First-principles data

Formula & Symmetry & Case & Theory & Remark & Result & lab value \\
\hline
CaMg$_{5}$P$_{4}$ & P$\bar{3}$m1, No. 164 & - & PBEsol & - & B$_{0}$ 62 GPa & - \\
WTeS/WSSe bilayer & - & - & r2SCAN+rVV10 with HSE06 band edges & this method failed a lab check: barrier for holes & valence-band offset (WSSe minus WTeS) 0.771 eV & - \\
LaMnInSe3 & Cmcm & - & r2SCAN+rVV10 shifted to the HSE06 gap & - & calculated onset energy in excess of the band gap E$_{g}$ 0.24 eV; E$_{onset}$ (direct absorption, α = 10/μm) 2.68 eV; α$_{dir}$(589 nm) 0.11 per μm; ideal solar cell efficiency for a 0.5 μm thick absorber with direct absorption only 16.5 % & - \\
Sr$_{2}$PdH$_{4}$ & I4/mmm, No. 139 & - & AK13 & - & calculated direct band gap 1.966 eV & - \\
Ag$_{2}$SiTe$_{3}$ & Imm2, No. 44 & +1.5% uniaxial strain parallel to [100] & SCAN+rVV10 & - & atomic volume 29.6 Å³/atom & - \\
melt-quenched amorphous Ge$_{20}$Se$_{42}$Te$_{38}$ & - & - & r2SCAN+rVV10 & a learned potential made the glass & mean Born effective charge (BEC) on germanium atoms 2.44 e; mean Born effective charge (BEC) on selenium atoms -1.27 e; mean Born effective charge (BEC) on tellurium atoms 0.12 e & - \\
LaNiPd$_{2}$Ga$_{4}$ & R$\bar{3}$m, No. 166 & - & r2SCAN & - & hyperbolic bandwidth 0.00 eV; interband ε$_{2}$ averaged over 800–2500 nm 32 & - \\
BaZn(BO3)F & P-6 & O vacancy & HSE06 & further charges may be stable & (2+/0) level relative to the valence band maximum 3.03 eV; (2+/0) level's depth below the conduction band minimum 2.45 eV & - \\
Ca$_{2}$BiSb$_{2}$ & Immm, No. 71 & +2.4% (100) biaxial strain & HSE06 & - & atomic volume 31.1 Å³/atom & - \\
Ca$_{4}$MgS$_{5}$ & Immm, No. 71 & - & r2SCAN & - & ε$_{∞}$ 4.69; real part of the refractive index 2.17; double refraction 0.003; reflectance R (hν < E$_{g}$) 0.136; electronic polarizability 29.0 Å³ per formula unit; wavenumber of the highest-lying longitudinal polar phonon 367 cm⁻¹ & - \\
GaAlO$_{3}$ & R3c, No. 161 & - & HSE06 & - & calculated direct band gap 5.97 eV & GaAlO3 (alloy, R-3c): band gap 6.45 eV (film, XPS energy-loss onset) \\
BaMgZnS$_{3}$ & Cmcm, No. 63 & - & r2SCAN & - & largest phonon frequency in the Brillouin zone 364 cm⁻¹; ω$_{LO}$,max at Γ 364 cm⁻¹; arithmetic mean of the phonon frequencies 183 cm⁻¹; first-moment Debye temperature 352 K; largest gap in the phonon spectrum 0 cm⁻¹; phonon zero-point energy E$_{ZP}$ 34.1 meV/atom & - \\